[r2SCAN+rVV10] Ga4N3P (space group Pmn21), neutral Ga vacancy (site 3 of 3), 32-atom cell: computed widest gap in the density of states around EF = 1.069 eV, computed energy separation between the highest filled and lowest empty states = 0.239 eV
[AK13] pyrochlore Ca2O7Sb2: computed widest gap in the density of states around EF = 0.300 eV, computed energy separation between the highest filled and lowest empty states = 0.300 eV; vs measured: Ca2O7Sb2 (orthorhombic, Imma): band gap = 4.5 eV (powder, UV-vis diffuse reflectance)
[HSE06 hybrid DFT] orthorhombic AlCu2GaO4 (space group Pmma, orthorhombic), neutral F_i center, 32-atom supercell: computed widest gap in the density of states around EF = 0.817 eV, computed energy separation between the highest filled and lowest empty states = 0.622 eV, net magnetic moment of the simulation cell (spin only) = 1 Bohr magnetons, maximum local spin moment = 0.579 Bohr magnetons; vs measured: undoped CuAl0.5Ga0.5O2 (alloy, R-3m): band gap = 2.84 eV (optical absorption)
[DD-PBE0] 21R-CSi (space group R3m, rhombohedral), Se_C center (site 1 of 7), dopant: Se, 3.57%: computed widest gap in the density of states around EF = 0.781 eV, computed energy separation between the highest filled and lowest empty states = 0.781 eV; vs measured: undoped CSi (21R, R3m): band gap = 2.86 eV (4.2 K, indirect, exciton gap (exciton binding energy not added))
[HSE06+D3(BJ)] monoclinic S2Sb (space group C2/m, monoclinic): computed widest gap in the density of states around EF = 1.556 eV, computed energy separation between the highest filled and lowest empty states = 1.556 eV
[GW (G₀W₀@r2SCAN)] stannite-type CdCu2SiTe4: computed widest gap in the density of states around EF = 0.844 eV, computed energy separation between the highest filled and lowest empty states = 0.844 eV
[r2SCAN0] triclinic Gd2O7V2 (space group P-1, triclinic) (remark: not the ground state; doubtful): computed widest gap in the density of states around EF = 3.585 eV
[PBEsol0] tetragonal Ga2In5Sb7 (space group I-4m2, tetragonal): computed widest gap in the density of states around EF = 0.987 eV, computed energy separation between the highest filled and lowest empty states = 0.987 eV
[HSE06 hybrid DFT] monoclinic CaFO (space group C2/m, monoclinic): computed widest gap in the density of states around EF = 5.837 eV, computed energy separation between the highest filled and lowest empty states = 5.837 eV
[rev-vdW-DF2] triclinic Al2As5Ga4Sb (space group P1, triclinic): computed widest gap in the density of states around EF = 0.391 eV, computed energy separation between the highest filled and lowest empty states = 0.391 eV
[r2SCANh] Rb2NiCl5 (space group I4mm), Sr substituting for Rb, 1 in 8: computed widest gap in the density of states around EF = 1.017 eV, computed energy separation between the highest filled and lowest empty states = 0.387 eV, net magnetic moment of the simulation cell (spin only) = 5 Bohr magnetons, maximum local spin moment = 1.419 Bohr magnetons
[r2SCAN meta-GGA] monoclinic MoO6Sr3 (space group P2_1/c, monoclinic), Se_O center (site 3 of 3), 1/24 substitution: computed widest gap in the density of states around EF = 2.117 eV, computed energy separation between the highest filled and lowest empty states = 2.117 eV
[r2SCAN+D3(BJ)] Y2VO5 (space group C2/c): computed widest gap in the density of states around EF = 2.696 eV, computed energy separation between the highest filled and lowest empty states = 0.721 eV
[r2SCAN+D3(BJ)-ATM] pyrite-type N2Pt, F_N center, 1/16 substitution (remark: doubtful: the moment doesn't fit the electron count, so bands are partly filled on this k-mesh): computed widest gap in the density of states around EF = 0.419 eV, computed energy separation between the highest filled and lowest empty states = 0.000 eV
[DD-PBE0] monoclinic ClGdH2O2 (space group P2_1/m, monoclinic), Zr_Gd center, 1/4 substitution (remark: doubtful: the result may owe much to the strain of another method's geometry): computed widest gap in the density of states around EF = 4.385 eV, computed energy separation between the highest filled and lowest empty states = 2.503 eV
[B3PW91] cubic PbPdTh (space group F-43m, cubic), Pt_Pd center, 1/8 substitution: computed widest gap in the density of states around EF = 0.872 eV, computed energy separation between the highest filled and lowest empty states = 0.872 eV
[HSE12s] monoclinic BeCl3Rb (space group C2/m, monoclinic): computed widest gap in the density of states around EF = 7.013 eV, computed energy separation between the highest filled and lowest empty states = 7.013 eV
[RS-DDH] tetragonal AlInMgSe4 (space group I-4, tetragonal): computed widest gap in the density of states around EF = 3.136 eV, computed energy separation between the highest filled and lowest empty states = 3.136 eV
[HISS] tetragonal NiO4Ta (space group I4_1md, tetragonal), neutral V_O center (next to 2 Ni and 1 Ta), 36-atom supercell: computed widest gap in the density of states around EF = 0.621 eV, net magnetic moment of the simulation cell (spin only) = 8 Bohr magnetons, maximum local spin moment = 1.640 Bohr magnetons
[r2SCAN meta-GGA] rhombohedral Mg2SeTe (space group R3m, rhombohedral), neutral V_Te center, 52-atom supercell: computed widest gap in the density of states around EF = 1.914 eV, computed energy separation between the highest filled and lowest empty states = 1.914 eV
[r2SCAN meta-GGA] Ga4P3Sb (space group P1), As substituting for Sb, 1 in 4: computed widest gap in the density of states around EF = 0.979 eV, computed energy separation between the highest filled and lowest empty states = 0.979 eV
[HSE06 hybrid DFT] Ba2ScAuO6 (space group Fm-3m), N substituting for O, 1 in 24: computed widest gap in the density of states around EF = 1.698 eV, computed energy separation between the highest filled and lowest empty states = 0.000 eV, net magnetic moment of the simulation cell (spin only) = 1 Bohr magnetons, maximum local spin moment = 0.757 Bohr magnetons
[PBE0] tetragonal CaO4Sc2 (space group I4_1/amd, tetragonal): computed widest gap in the density of states around EF = 6.300 eV, computed energy separation between the highest filled and lowest empty states = 6.300 eV
[optB86b-vdW] InSb3S2Te4 (space group P1), neutral S-on-Te antisite (next to 1 S, 3 Sb and 2 Te), 30-atom cell: computed widest gap in the density of states around EF = 0.334 eV, computed energy separation between the highest filled and lowest empty states = 0.334 eV
[HSE06 hybrid DFT] Ra2ZrSnO6 (space group Fm-3m), neutral Zr vacancy, 40-atom cell (remark: doubtful): computed widest gap in the density of states around EF = 4.593 eV
[r2SCAN meta-GGA] triclinic Ba2SSe3 (space group P1, triclinic): computed widest gap in the density of states around EF = 1.161 eV, computed energy separation between the highest filled and lowest empty states = 1.161 eV
[DFT-LDA] orthorhombic MgS2TeZn2 (space group Imm2, orthorhombic), Ca_Mg center, 1/5 substitution: computed widest gap in the density of states around EF = 0.845 eV, computed energy separation between the highest filled and lowest empty states = 0.845 eV
[DD-RSH-CAM] triclinic In2SSe3Zn (space group P1, triclinic): computed widest gap in the density of states around EF = 2.391 eV, computed energy separation between the highest filled and lowest empty states = 2.391 eV
[GW (G₀W₀@PBE)] Be2Zn3SSe4 (space group Cm), neutral S interstitial, 30-atom cell: computed widest gap in the density of states around EF = 3.379 eV, computed energy separation between the highest filled and lowest empty states = 3.379 eV
[r2SCAN+rVV10] monoclinic HfMgO7Ti2 (space group C2, monoclinic), neutral Hf_Ti center, 33-atom supercell: computed widest gap in the density of states around EF = 4.211 eV, computed energy separation between the highest filled and lowest empty states = 4.211 eV
[HSE06 hybrid DFT] triclinic AlAs6B3Ga2 (space group P1, triclinic), P_As center (site 5 of 6), 1/24 substitution: computed widest gap in the density of states around EF = 1.121 eV, computed energy separation between the highest filled and lowest empty states = 1.121 eV
[HSE12] rhombohedral La2O6ScY (space group R3, rhombohedral), Ba_La center (site 2 of 2), 1/6 substitution: computed widest gap in the density of states around EF = 5.145 eV, computed energy separation between the highest filled and lowest empty states = 0.293 eV, net magnetic moment of the simulation cell (spin only) = 1 Bohr magnetons, maximum local spin moment = 0.264 Bohr magnetons